First-principles data

Task: estimate the B3LYP result for BaEu2ZnO5 (Pnma).
Answer: calculated lowest direct bandgap 3.02 eV

Q: What does HSE06 give for Ba$_3$HfZr$_2$O$_9$ (P-3m1)?
A: The calculated lowest direct bandgap is 5.07 eV, the calculated band gap with SOC is 4.79 eV and the calculated direct band gap with SOC is 4.97 eV.

As measured, Sc2S3 (Fddd) has a band gap of 2.8 eV.
Q: What does GW (G₀W₀@r²SCAN) give for Sc2S3 (P-1)?
A: The calculated lowest direct bandgap is 3.27 eV, the Z$_{VBM}$ is 0.76 and the quasiparticle residue at the bottom of the conduction band is 0.75.

Q: What does r2SCAN give for MnTiVSe$_4$ (Cm)?
A: The calculated lowest direct bandgap is 0.54 eV.

Q: What does HSE06 give for CsInNpBr6 (P312)?
A: The calculated lowest direct bandgap is 1.89 eV.

Task: estimate the HSE06 result for Ba$_4$Fe$_4$O$_{11}$ (P1).
Answer: calculated lowest direct bandgap 1.89 eV

Q: What does r²SCAN+rVV10 give for NaLiTiOF$_4$ (Pnma)?
A: The calculated lowest direct bandgap is 4.66 eV.

Q: What does HSE06 give for BiAuSnTe$_3$ (P2$_1$/m)?
A: The calculated lowest direct bandgap is 1.19 eV, the calculated band gap with SOC is 0.56 eV and the calculated direct band gap with SOC is 0.72 eV.

Q: What does HSE06 give for K2Hg(SO4)2 (R-3m)?
A: The calculated lowest direct bandgap is 3.31 eV, the calculated band gap with SOC is 3.26 eV and the calculated direct band gap with SOC is 3.26 eV.

Q: What does HSE06 give for Ga2TeSeS (Cc)?
A: The calculated lowest direct bandgap is 2.30 eV.

Experiment gives PtAs2 (Pa-3) a band gap of 0.55 eV.
Q: What does HSE06 give for platinum diarsenide (Pa-3)?
A: The calculated lowest direct bandgap is 1.44 eV and the calculated band gap with SOC is 0.64 eV.

Q: What does HSE06 give for KTl$_2$InBr$_4$ (P2/m)?
A: The calculated lowest direct bandgap is 2.33 eV, the calculated band gap with SOC is 2.17 eV and the calculated direct band gap with SOC is 2.17 eV.

Experiment gives ZrO2 (monoclinic, P21/c) a smallest direct gap of 5.3 eV (electron energy loss spectroscopy). Experiment gives ZrO2 (phase not stated) a band gap of 5.8 eV.
Task: estimate the HSE06 result for ZrO2 (Pnma).
Answer: calculated lowest direct bandgap 5.80 eV and calculated band gap with SOC 5.80 eV

Q: What does HSE06 give for Ba$_7$BrClF$_{12}$ (P-6)?
A: The calculated lowest direct bandgap is 7.01 eV and the calculated band gap with SOC is 6.91 eV.

Q: What does RPBE give for CsLaP$_4$O$_{12}$ (P2$_1$)?
A: The calculated lowest direct bandgap is 4.64 eV.

Task: estimate the HSE06 result for BiCuPdS$_3$ (P2$_1$2$_1$2$_1$).
Answer: calculated lowest direct bandgap 1.33 eV, calculated band gap with SOC 1.13 eV and calculated direct band gap with SOC 1.15 eV